Q: What does DFT-PBE give for α-MoNa2O4?
A: The length of lattice vector a is 9.218 Å.
When MoNa2O4 (Fd-3m) is measured, a = 9.109 Å (298 K, time-of-flight neutron powder diffraction).

Task: estimate the DFT (r2SCAN) result for Nb substituting for Ti in TiGaAl [I41/amd] (1 in 8).
Answer: length of lattice vector a 3.939 Å, lattice parameter c 24.18 Å, ⟨d⟩ from the doped site to its 12 NNs 2.839 Å and atomic volume change ΔΩ/Ω_0 0.347 %

Q: What does DFT (r2SCAN) give for C49 TiSi2 (under uniaxial strain of +1.5% in the [001] direction)?
A: The length of lattice vector a is 3.511 Å, the unit-cell edge length b is 13.48 Å, the lattice parameter c is 3.618 Å, the mass density is 4.035 g/cm^3, the average nearest-neighbor distance is 2.502 Å and the smallest first-neighbour distance of silicon is 2.391 Å.
As measured, TiSi2 (Cmcm) has a = 3.55, b = 13.49, c = 3.55 Å (film, X-ray diffraction, on the paper's own axes). As measured, unstrained TiSi2 (C49, Cmcm) has a density of 3.85 g/cm³ (X-ray).

Task: estimate the DFT (r2SCAN) result for Ni5Mo [P-1].
Answer: length of lattice vector a 3.522 Å, unit-cell edge length b 4.382 Å, lattice parameter c 5.039 Å, mass density 9.635 g/cm^3, average nearest-neighbor distance 2.485 Å and average distance from Mo to its 12 nearest neighbors 2.512 Å

Task: estimate the DFT-PBEsol result for PdTiGeSi [Pmn21].
Answer: length of lattice vector a 3.497 Å, unit-cell edge length b 5.586 Å, lattice parameter c 6.413 Å, mass density 6.759 g/cm^3 and average nearest-neighbor distance 2.563 Å

Task: estimate the DFT (r2SCAN) result for Mg4CaSr5Ba6 [C2/m].
Answer: length of lattice vector a 8.496 Å, unit-cell edge length b 21.96 Å, lattice parameter c 8.495 Å, mass density 2.932 g/cm^3, average nearest-neighbor distance 3.802 Å and angle between the a and c axes of the conventional cell 90.13 deg

Task: estimate the DFT (r2SCAN) result for MgB2C2 [Pnnm] (under an applied pressure of 5 GPa).
Answer: length of lattice vector a 4.577 Å, unit-cell edge length b 7.015 Å, lattice parameter c 2.751 Å, mass density 2.630 g/cm^3, average nearest-neighbor distance 1.709 Å and smallest first-neighbour distance of magnesium 2.295 Å

Task: estimate the DFT (r2SCAN) result for Al2Sc2YN5 [R3m] (-3% (0001) biaxial strain).
Answer: length of lattice vector a 3.032 Å, lattice parameter c 38.68 Å, mass density 4.898 g/cm^3, average nearest-neighbor distance 2.150 Å, smallest first-neighbour distance of aluminum 2.072 Å and maximum first-shell Al–neighbour separation r_max 2.102 Å

Task: estimate the r2SCAN+D3(BJ) result for C6I2N4S2 [P21/c] (at 6 GPa).
Answer: length of lattice vector a 3.615 Å, unit-cell edge length b 7.165 Å, lattice parameter c 15.64 Å, mass density 3.726 g/cm^3 and average nearest-neighbor distance 1.487 Å

Task: estimate the DFT (r2SCAN) result for AuPd2Zr [Fmmm].
Answer: length of lattice vector a 5.740 Å, unit-cell edge length b 5.747 Å, lattice parameter c 8.106 Å, mass density 12.45 g/cm^3, average nearest-neighbor distance 2.869 Å and average distance from Au to its 12 nearest neighbors 2.870 Å

Q: What does rVV10 give for SbTeI [C2/m]?
A: The length of lattice vector a is 13.848 Å, the unit-cell edge length b is 4.327 Å, the lattice parameter c is 9.375 Å and the unit cell parameter beta is 127.94 deg.
Measurements on it find a = 13.698, b = 4.229, c = 9.191 Å (monoclinic, single crystal, single-crystal XRD, on the paper's own axes).

Q: What does OFR2 give for TlAsS2 [P21/c]?
A: The length of lattice vector a is 6.086 Å, the unit-cell edge length b is 11.341 Å, the lattice parameter c is 12.290 Å and the unit cell parameter beta is 104.69 deg.

Task: estimate the DFT-PBEsol result for Bi2Ir [C2/m].
Answer: length of lattice vector a 12.91 Å, unit-cell edge length b 4.106 Å, lattice parameter c 5.862 Å, mass density 13.41 g/cm^3, average nearest-neighbor distance 2.771 Å and angle between the a and c axes of the conventional cell 103.6 deg

Q: What does DFT (r2SCAN) give for B replacing Si (next to 4 Si) in GeSi2 [P2/m] (6.25% B doping)?
A: The length of lattice vector a is 6.669 Å, the unit-cell edge length b is 3.842 Å, the lattice parameter c is 9.440 Å, the ⟨d⟩ from the doped site to its 4 NNs is 2.099 Å and the atomic volume change ΔΩ/Ω_0 is -3.707 %.

Q: What does DFT (r2SCAN) give for Cd substituting for Ti in D019 Ti3In [P63/mmc] (1 in 18)?
A: The length of lattice vector a is 5.932 Å, the lattice parameter c is 4.779 Å, the ⟨d⟩ from the doped site to its 12 NNs is 2.975 Å and the atomic volume change ΔΩ/Ω_0 is 0.903 %.

Task: estimate the HSE06+D3 result for ScSeF [C2/m] (+0.75% (001) biaxial strain).
Answer: length of lattice vector a 9.470 Å, unit-cell edge length b 3.766 Å, lattice parameter c 6.363 Å, mass density 4.394 g/cm^3, average nearest-neighbor distance 2.336 Å and smallest first-neighbour distance of fluorine 2.183 Å